formula; space group; lab value; theory; mean atomic volume [Å³/atom]
tetragonal Ba2Ca2SbAsO; I4mm; -; r²SCAN+rVV10; 28.3
orthorhombic SrBi2Ta2O9; Cmc2_1; volume = 13.63 Å³/atom (diffraction); r²SCAN+rVV10; 16.3